Simulation summary

Calculations on K$_{2}$ZnSiO$_{4}$ (#82) with r2SCAN+U yield a calculated direct band gap of 4.62 eV.

With HSE, we obtain for Al2BP3O12 (P1) a calculated direct band gap of 7.74 eV.

With r²SCAN, we obtain for CsUOCl$_{4}$ (#83) a calculated direct band gap of 1.60 eV.

With HSE, we obtain for calcium zinc oxide (CaZn$_{4}$O$_{5}$) (#82) a calculated direct band gap of 3.06 eV.

With HSE, we obtain for ZnPtO3 (R-3) a calculated direct band gap of 3.50 eV.

Calculations on BeSiO$_{3}$ (#40) with r2SCAN0 yield a calculated direct band gap of 8.09 eV, a mass density of 2.36 g cm⁻³ and a formation energy ΔE$_{cp}$ relative to the most competing phases of 127 meV/atom.

Calculations on lutetium oxychloride (LuOCl) (#166) with HSE yield a calculated direct band gap of 6.29 eV.

With HSE, we obtain for lead tin fluoride (Pb$_{2}$SnF$_{6}$) (#44) a calculated direct band gap of 4.67 eV.

With r2SCAN+rVV10, we obtain for strontium tantalum molybdenum oxide (Sr$_{2}$TaMoO$_{6}$) (#87) a calculated direct band gap of 1.11 eV.

Calculations on lithium titanium chloride (Li$_{2}$TiCl$_{6}$) (#12) with HSE yield a calculated direct band gap of 3.48 eV.

With HSE, we obtain for KLaGeS$_{4}$ (#4) a calculated direct band gap of 3.54 eV. Measurements on it find a band gap of 3.4 eV (monoclinic).

Calculations on Ge3N4 (P31c) with HSE yield a calculated direct band gap of 3.85 eV.

With HSE, we obtain for YBi$_{2}$O$_{3}$Cl$_{3}$ (#59) a calculated direct band gap of 4.19 eV.

Calculations on potassium lutetium mercury fluoride (KLuHgF$_{6}$) (#44) with HSE yield a calculated direct band gap of 5.04 eV.

Calculations on BeGa2Te4 (I-4) with HSE yield a calculated direct band gap of 1.89 eV.

Calculations on glaserite-type K$_{3}$NaCr$_{2}$O$_{8}$ with r²SCAN yield a calculated direct band gap of 3.32 eV.

Calculations on Zn(OH)2 (P21) with r2SCAN+rVV10 yield a calculated direct band gap of 2.90 eV.

With HSE, we obtain for barium gallium tin selenide (BaGa$_{2}$SnSe$_{6}$) (#15) a calculated direct band gap of 0.40 eV. Measurements on BaGa2SnSe6 (trigonal, R3) find a band gap of 1.95 eV.

With HSE06+D3, we obtain for SrBiO$_{2}$Cl (#63) a calculated direct band gap of 4.72 eV, a calculated SOC-corrected band gap of 4.34 eV, a mass density of 6.37 g cm⁻³ and a formation energy ΔE$_{cp}$ relative to the most competing phases of -57 meV/atom. Experimentally, it has a band gap of 3.5 eV (powder).

Calculations on Mn2SiO4 (Fddd) with HSE yield a calculated direct band gap of 3.74 eV and a mass density of 4.25 g cm⁻³. In the lab, Mn2SiO4 (tephroite, Pnma) shows a density of 4.043 g/cm³.

With PBE0, we obtain for matlockite-type barium fluorobromide a calculated direct band gap of 6.80 eV, a mass density of 5.10 g cm⁻³ and a formation energy ΔE$_{cp}$ relative to the most competing phases of -49 meV/atom. In experiments on it, the optical gap is 7.6 eV (excitation spectrum threshold) and the density is 4.96 g/cm³ (tetragonal).

Calculations on KSbS2 (C2/c) with HSE yield a calculated direct band gap of 2.33 eV. When it is measured, the band gap is 1.67 eV (polycrystal, 300 K, database entry flagged as not calculated).

With HSE, we obtain for silver niobate (AgNbO$_{3}$) (#161) a calculated direct band gap of 3.48 eV. Experiment gives AgNbO3 (Pbcm) an optical gap of 2.8 eV (roughly, at an unstated temperature, by optical absorption, on a polycrystal).

With HSE, we obtain for PbSb$_{2}$Te$_{4}$ (#164) a calculated direct band gap of 1.06 eV.